Si3GeC4 (space group P-43m), In substituting for Ge, 1 in 4
functional: r2SCAN+rVV10
theoretical largest energy gap near the Fermi level: 1.920 eV
theoretical HOMO-LUMO gap: 0.000 eV

(001) NiFe surface (space group Cccm, orthorhombic), d_slab = 3.7 Å
functional: EAM (force field)
surface energy per unit area: 1.85 J m⁻²

CsK2Sb (space group Fm-3m)
functional: PET-OMat-S+D3(BJ) (machine-learned potential)
average volume per atom: 39.3 Å^3/atom

Li5V3O8 (space group F222, orthorhombic)
functional: r2SCAN
average volume per atom: 8.4 Å^3/atom

B1 KF
functional: PBEsol
polycrystalline shear modulus in the Voigt-Reuss-Hill approximation: 18.41 GPa
VRH Young's modulus: 46.83 GPa
C11: 72.74 GPa
C12: 15.03 GPa
C44: 13.51 GPa
ν_VRH: 0.272
measured: shear modulus 16 GPa, Young's modulus 41 GPa, C11 65.6 GPa (NaCl type, single crystal, 298 K), C12 15 GPa (rocksalt), C44 12.5 GPa (single crystal, 300 K), Poisson's ratio 0.275 (isotropic average of measured elastic constants)

SnIBr (space group Imma, orthorhombic)
functional: r2SCAN+rVV10, averaged at 300 K
⟨mh*⟩: 0.18 mₑ

RbKSn2 (space group C2/c)
functional: HSE06
theoretical E_gap: 1.10 eV

CoF3·2H2O (space group C2/m, monoclinic)
functional: r2SCAN+rVV10
mass density: 2.81 g/cc
E_hull (compound itself excluded from the hull): 15 meV atom⁻¹
cohesive energy of the solid: 3.80 eV atom⁻¹

ZnCr2F6 (space group P21/c), transition: Néel
functional: r2SCAN fit to orders
Néel temperature in the mean-field approximation from a fit to the energies of magnetic configurations: 36 K
Weiss constant from a fit to ordered spin states: 25 K
magnon bandwidth from energy mapping: 8 meV
magnon velocity vm by energy-mapping analysis: 0.7 km s⁻¹

alpha-MnSe
functional: r2SCAN+rVV10
mass density: 5.66 g/cc
E_hull (compound itself excluded from the hull): 27 meV atom⁻¹
cohesive energy of the solid: 3.98 eV atom⁻¹
measured: density 5.59 g/cm³, cohesive energy 680 kJ/mol (heats of formation)

ZnAl (space group P63/mmc, hexagonal)
functional: r2SCAN
mass density: 5.05 g/cc
E_hull (compound itself excluded from the hull): 29 meV atom⁻¹
cohesive energy of the solid: 2.50 eV atom⁻¹
density of states at the Fermi level: 0.26 per eV per atom

Pb2NiMnO6 (space group R3, rhombohedral)
functional: r2SCAN+U
formation enthalpy: -1.33 eV atom⁻¹